FeAsP [Pmn21, #31], temperature: 900, bands: hse06, carriers: holes, doping: 19; strained cells' stresses (r2SCAN); longitudinal elastic stiffness given to AMSET: 361 GPa
Sr5Zn2Bi [I4/mcm]; DFT (r2SCAN) (remark: metallic, and in good metals electrons carry most of the heat); ratio of bulk to shear moduli (K/G): 3.01; longitudinal sound velocity v_L: 2.83 km s⁻¹; transverse elastic wave velocity v_t: 1.36 km s⁻¹; average sound velocity: 1.53 km s⁻¹; θ_Debye: 137 K; minimum lattice thermal conductivity: 0.28 W m⁻¹ K⁻¹
Ru3LaB2 [P6/mmm, #191]; DFT (PBEsol); min. optical phonon freq. at Γ (imag. as negative): 75.80 cm^-1
CeIr2B2 [Fddd]; DFT (r2SCAN); electric field gradient (EFG) V_zz at boron nuclei: 1.20 ×10²¹ V/m²; quadrupole asymmetry parameter for boron: 0.96; absolute value of the nuclear quadrupole coupling constant of boron: 1.17 MHz; B NQR frequency ν_NQR (highest line): 0.671 MHz
PaLi2K2Se4 [C2/m, #12]; r2SCAN+rVV10; unsigned on-site spin magnetic moment (Pa, w/ SOC): 0.89 μB
Ba3Y3MgSe8 [R-3m]; r2SCAN+rVV10; N_5d(E_F) of Ba in states/(eV·Ba atom): 0.46; N_4d(E_F) of Y in states/(eV·Y atom): 0.49; N_4p(E_F) of Se in states/(eV·Se atom): 0.021
NaHgAs [P-62m], (10-10) surface; r2SCAN+rVV10; surface energy per unit area: 0.53 J/m²
TlAuI4O12 [C2, #5]; DFT (r2SCAN); density of states effective mass for electrons: 7.6 m0; N_c at room temperature: 5.2e+20 per cm³; energy difference between the first and second conduction bands: 1.10 eV; valence-band hole effective mass: 2.0 m0; m_dh*: 2.8 m0; effective density of states at the valence band edge at room temperature: 1.2e+20 per cm³
(111) Pd2Se surface [Pnma, #62]; DFT (r2SCAN); surface energy per unit area: 0.51 J/m²
CsTeF5 [Pnma, #62]; DFT (r2SCAN); high-frequency relative permittivity: 2.20; ionic part of the relative permittivity: 3.78; real part of the refractive index: 1.48; birefringence: 0.074; normal-incidence reflectivity from ε_∞: 0.038; electronic contribution to the polarizability: 9.54 Å³ per formula unit
AlAuNb [P-6m2, #187], Ge substituting for Al, 1/12 substitution; DFT (LDA) (remark: doubtful: it includes the strain energy of another functional's geometry); energy of substitution: 0.32 eV
C12H18BaN8O10 [C2], holes; r2SCAN + SOC; highest power factor normalised by the relaxation time at room temperature: 14 ×10¹⁰ W/(m K² s); highest power factor normalised by the relaxation time at 600 K: 17 ×10¹⁰ W/(m K² s); highest power factor normalised by the relaxation time at 900 K: 19 ×10¹⁰ W/(m K² s)
(110) AlHg2AgTe4 surface [I-42m, #121], outermost layer AgAlTe2, subsurface Te, from the bulk band edges; r2SCAN+rVV10; surface ionization potential: 5.24 eV
Ce4CI2Br3 [C2/m, #12]; r2SCAN+U (remark: One compound that might be among its lowest competing phases, Ce10C4I15 (structure by analogy, space group P-1, with 29 atoms in its primitive cell), went uncalculated, so the energy above the hull may be too low); energy above the convex hull: 2 meV per atom
AgCuO2 [P63/mmc], neutral H interstitial, 32-atom cell; PBEsol+DMFT; maximum PM-phase persistent d-shell moment: 0.706 μB; maximum instantaneous local moment of a d shell: 1.031 μB
Zn4AuAg5 [C2/m, #12]; DFT (r2SCAN); mean net atomic charge of Ag from Bader analysis: -0.05 e; mean net atomic charge of Au from Bader analysis: -0.61 e; mean net atomic charge of Zn from Bader analysis: 0.22 e
AlCoY3S7 [P63, #173]; DFT (PBEsol); lattice parameter along the a axis: 9.372 Å; c-axis length: 6.068 Å; density: 4.152 g cm⁻³; avg. NN distance r_NN: 2.386 Å
C85H15 glass (2.180 g/cm3); r2SCAN+rVV10 (remark: a learned potential made the glass); c_v (harmonic, 500 K): 1.37 J/(g K); c_v (harmonic, 600 K): 1.56 J/(g K)
rutile SnO2 [P42/mnm, #136]; DFT (PBEsol); elastic tensor component C33: 402.5 GPa; elastic tensor component C44: 89.12 GPa; Poisson's ratio (Voigt–Reuss–Hill average): 0.300; isotropic aggregate V_P: 6.710 km s⁻¹; speed of sound (shear waves, polycrystal): 3.585 km s⁻¹; Debye temperature derived from elastic moduli: 517.7 K [expt.: C33 449.6 GPa (single crystal), C44 103.1 GPa (single crystal, 300 K), Poisson's ratio 0.294 (rutile, 298 K, Hill average from single-crystal constants, ultrasonic pulse), longitudinal speed of sound 6.91 km/s (polycrystal, ultrasonic), transverse speed of sound 3.84 km/s (rutile), Debye temperature 570 K]
Sr3LaSb3 [Cc]; r2SCAN+rVV10; energy above the convex hull: 0.0 meV per atom; E_coh per atom: 4.00 eV atom⁻¹; density: 5.27 g cm⁻³; formation energy E_f calculated with spin–orbit coupling (SOC): -1.366 eV atom⁻¹
Au2PuSi2 [I4/mmm, #139]; DFT (r2SCAN); electric field gradient (EFG) V_zz at silicon nuclei: 0.70 ×10²¹ V/m²; quadrupole asymmetry parameter for silicon: 0.14
Ba2HfTe2S2 [I4/mmm]; HSE06 + SOC; thermoelectric power of the undoped crystal at room temperature: -160 μV K⁻¹; thermoelectric power of the undoped crystal at 600 K: -129 μV K⁻¹; thermoelectric power of the undoped crystal at 900 K: -115 μV K⁻¹
C4HCl2NO2 [P21/c]; r2SCAN+rVV10; shortest H–N bond length: 1.03 Å; shortest C–O bond length: 1.21 Å; distance between nearest carbon atoms: 1.34 Å; shortest C–Cl bond length: 1.68 Å
Hf4CAs2N [P-3m1]; DFT (r2SCAN); ρλ along the worst axis: 32.5 ×10⁻¹⁶ Ω m²
RuAl20Y11O48 [F222, #22]; hybrid DFT (HSE06); calculated smallest valence-to-conduction band separation at the same k-point: 2.93 eV
Ti2Mn3LiO10 [P1, #1]; hybrid DFT (HSE06); calculated band gap: 3.41 eV
film of vanadium disilicide on gallium phosphide (110); r2SCAN with HSE06 band edges (remark: this method failed a lab check: a barrier's change between two contacts on one III–V crystal; this method failed a lab check: a barrier's change between two nitrides or other such compounds on Si or Ge); n-type Schottky barrier: 1.43 eV; p-type Schottky barrier: 0.81 eV
Cd2GeP4 [Pnma]; HSE06 + SOC; thermoelectric power of the undoped crystal at 600 K: -252 μV K⁻¹; thermoelectric power of the undoped crystal at 900 K: -134 μV K⁻¹
BiY6O12 [R-3, #148], -4.5% (11-20) biaxial strain, out-of-plane dimension fixed; vdW-DF2; calculated band gap: 0.00 eV
Na3DyCl6 [P21/c], self-trapped hole; r2SCAN+rVV10; polaron binding energy: 1.20 eV; trap level above the valence band edge: 2.98 eV; distortion energy E_dist: 1.78 eV
(010) CoZrGe surface [Pnma, #62], 3.9 Å thick layer; DFT (r2SCAN); E_vac − E_F: 4.35 eV
ordered NaBr0.2I0.8 [I4/mmm, #139]; rSCAN; calculated band gap: 4.33 eV